First-principles data

Within r2SCAN shifted to the HSE06 gap, Pb₂LuAl₃O₈ (lead lutetium aluminum oxide) (Pn-3m, no. 224) is found to have a zero-frequency electronic refractive index of 1.92, an ε_∞ of 3.67, a n at 589 nm of 1.96, an Abbe number V_d of 28, a direct absorption edge (α = 1 μm⁻¹) of 4.41 eV and a calculated energy difference ΔE (absorption onset minus band gap) of 0.35 eV.

Mn₂AlB₂ (manganese aluminum boride) (P4/mbm, no. 127) was studied in r2SCAN, where its rigidity modulus equals 195 GPa, its Young's modulus equals 461 GPa, its Poisson's ratio ν equals 0.18, its crystallographic density D_x equals 6.00 g/cm3, its bulk modulus under hydrostatic loading equals 242 GPa and its Ranganathan–Ostoja-Starzewski anisotropy index equals 0.01. Experimentally, Mn2AlB2 (Cmmm) has a shear modulus of 102 GPa (with 9 to 12 vol% of impurity phases, at 300 K, by resonant ultrasound spectroscopy, on a polycrystal), a Young's modulus of 243 GPa (with 9 to 12 vol% of impurity phases, at 300 K, by resonant ultrasound spectroscopy, on a polycrystal) and a Poisson's ratio of 0.19 (polycrystal, 97.2% dense, 300 K).

Within r2SCAN+U, CaV₂(PO₄)₃ (C2, no. 5) is found to have a ΔH_f of -2.7 eV/atom.

Ti₃CuAl₂N (titanium copper aluminum nitride) (Fd-3m, no. 227) was studied in r2SCAN, where its bulk elastic modulus equals 163 GPa.

Ti substituting for Nb (next to 4 Nb and 8 Pt) in Nb4RhPt3 (P4/mmm) (1 in 16) was studied in HSE06, where its electronic DOS in a window of about ±0.4 eV centered on the Fermi energy equals 0.520 states/eV per atom.

Ti3MnFe2 (P4/mmm) was studied in r2SCAN, where its lowest Γ-point phonon frequency excluding acoustic modes (imaginary reported as negative) equals 132.3 cm-1.

Within r2SCAN+rVV10 with HSE06 band edges, an O vacancy (V_{O}) in CdMoTeO₆ (P-42₁m, no. 113) (Wyckoff position 4e at (0.18, 0.68, 0.43)) is found to have a zero-phonon line for hole capture in charge state +1 of 2.57 eV, a relaxation energy E_rel (hole capture, initial charge +1) of 1.14 eV, an average phonon energy for hole capture in charge state +1 of 71 meV, a lower limit on the Huang–Rhys factor for hole capture by a center of charge +1 of 16.1, a classical activation energy for non-radiative capture of a hole by the defect with charge +1 of 0.44 eV and an emission maximum assuming radiative hole capture by a center of charge +1 of 1.42 eV.

Within r2SCAN+rVV10, CO₂ (P4₂/mnm, no. 136) is found to have an electron mass m* in the basal (ab) plane of 0.64 mₑ and an electron effective mass along c of 0.87 mₑ.

The (10-1) surface plane of Y₂FeCrO₆ (yttrium iron chromium oxide) (P2₁/c, no. 14) (outermost layer 2 O, subsurface O, from the bulk band edges) was studied in HSE06, where its E_vac − E_CBM equals 2.9 eV.

An Al substitutional on Zr (Al_{Zr}) in Mg₄ZrN₄ (magnesium zirconium nitride) (P-1, no. 2) was studied in r2SCAN with HSE06 band edges, where its acceptor ionization energy (0/-1) equals 0.80 eV and its transition level ε(0/-1) measured down from the CBM equals 1.61 eV.

intermetallic Sc₃Co₈Sn (P3m1, no. 156) was studied in r2SCAN, where its average volume per atom equals 14 Å^3/atom.

Sr8NiRh2 (P-1) was studied in r2SCAN, where its calculated energy gap equals 0.0 eV.

Ga-1212 (Sr₂YCu₂GaO₇) was studied in r2SCAN, where its bulk elastic modulus equals 126 GPa.

Within r2SCAN, intermetallic IrZn (P-6m2, no. 187) is found to have a color coordinate L* of 81, a colour parameter a* of -6, a b* of 1 and a C* (CIELAB color) of 6.

cubic MgAl₂O₄ (100) on a tetragonal HfO₂ (001) substrate was studied in r2SCAN+rVV10, where its shortest nearest-neighbor distance across the interface equals 1.80 Å.

Within r2SCAN+rVV10 with the gap of G0W0@r2SCAN, with independent particles, MgIn₂Te₄ (magnesium indium telluride) (I-4, no. 82) (gap: G0W0, wavelength: 248, period: 100, width: 30, height: 150) is found to have a thin-film refractive index (n) at λ = 248 nm of 2.88 and a film extinction coefficient at 248 nm of 1.71.

Ca2Rh3IrSb4 (P-4m2) was studied in r2SCAN, where its mean Bader effective charge Q_B of Ca equals 1.45 e, its mean Bader effective charge Q_B of Rh equals -0.85 e, its mean Bader effective charge Q_B of Ir equals -0.96 e and its mean Bader effective charge Q_B of Sb equals 0.15 e.

Within r2SCAN+U+rVV10, KMnInCl4 (P21/m) is found to have a minimum manganese–chlorine bond distance d_min of 2.34 Å, a minimum indium–chlorine bond distance d_min of 3.07 Å and a minimum potassium–chlorine bond distance d_min of 3.12 Å.

A Hf substitutional on Mg (Hf_{Mg}) in wurtzite-stannite MgCu₂SiS₄ (1-in-4 replacement) was studied in LDA (remark: doubtful: it includes the strain energy of another functional's geometry), where its ΔE_sub equals 2.1 eV.

YOF (111) (P2₁/c, no. 14) (outermost layer F, subsurface O) was studied in r2SCAN, where its change in distance of the outermost F atoms from the slab midplane on relaxation equals -0.15 Å.

intermetallic Nb₆VGa (Pm-3, no. 200) was studied in r2SCAN, where its bulk elastic modulus equals 172 GPa.

Within r2SCAN+rVV10, PuHBr₄ (P-1, no. 2) is found to have a ΔH_f of -1.3 eV/atom.

Within HISS, the (100) surface plane of Cs₃AgF₄ (cesium silver fluoride) (Immm, no. 71) (8.1 Å thick layer) is found to have a surface ionization potential of 5.0 eV.

Within r2SCAN, intermetallic Zr₅Ni₂Rh (I4/mcm, no. 140) is found to have a ρλ product along the least favorable axis of 22.8 ×10⁻¹⁶ Ω m².

Fr₂RbCuF₆ (francium rubidium copper fluoride) (Fm-3m, no. 225) was studied in r2SCAN, where its principal component of the electric field gradient at the fluorine site equals 12.1 ×10²¹ V/m² and its asymmetry parameter η of the F EFG tensor equals 0.00.

Within r2SCAN with HSE06 band edges, Cl on O's site in GeSi2O6 (C2/c) (site 8f at 0.11 0.12 0.55, in the growth that favours it most) is found to have an energy of formation for net charge +1 with the electron chemical potential at the VBM of -1.56 eV, an energy of formation for net charge 0 with the electron chemical potential at the VBM of 2.44 eV and an energy of formation for net charge -1 with the electron chemical potential at the VBM of 6.94 eV.

Within r2SCAN, GdCuSi (gadolinium copper silicide) (P6₃/mmc, no. 194) is found to have a dip position in the reflection spectrum of 440 nm and a dip reflectivity R_dip of 32 %.

Zn₃Al₂Te₆ (zinc aluminum telluride) (R3, no. 146) was studied in strained cells' stresses (r2SCAN+rVV10), where its P-wave modulus (AMSET input) equals 68 GPa.

An O vacancy (V_{O}) in C₂₂H₂₄N₄O₄Zn (P-1, no. 2) (Wyckoff 2i, at 0.12 0.82 0.14 in direct coordinates) was studied in r2SCAN+rVV10 with HSE06 band edges (remark: further charges may be stable), where its ZPL position for electron capture by a center of charge +2 equals 2.19 eV, its reorganisation energy λ for electron capture by a centre of charge +2 equals 0.15 eV, its luminescence peak if a centre of charge +2 captures an electron radiatively equals 2.03 eV and its emission linewidth at 300 K for electron capture by the +2 charge state equals 0.21 eV.

GePb₂Si₂C₄Sn (P1, no. 1) (-1% strain applied along the [001] axis) was studied in HSE06, where its lowest Γ-point phonon frequency excluding acoustic modes (imaginary reported as negative) equals 91.96 cm-1.

A neutral Zn-on-Sn antisite in Zn2SnSe4 (P-42m) (28-atom cell, from the pure elements) was studied in HSE06 (remark: doubtful: it includes the strain energy of another functional's geometry), where its formation energy E_f equals 2.1 eV.

Within r2SCAN+rVV10, Cu₃NbTe₂Se₂ (Cmm2, no. 35) is found to have a calculated direct gap E_g^dir of 1.54 eV and a calculated E_g^SOC of 1.06 eV.